HSE06 gives AgBiOTe in P4/nmm, #129 a calculated smallest direct gap of 0.96 eV, a calculated energy gap including spin-orbit interaction of 0.37 eV and a density of 9.07 g cm⁻³. optB88-vdW predicts that Bi2Hg3S2Cl8 in C2/m, #12 has a calculated smallest direct gap of 2.86 eV. In experiments on it, the band gap is 3.26 eV (optical measurement). HSE06 gives MgV2S4 in Pnnm, #58 a calculated smallest direct gap of 1.50 eV. HSE06 predicts that ZnCr2Se2S2 in F-43m, #216 has a calculated smallest direct gap of 2.08 eV.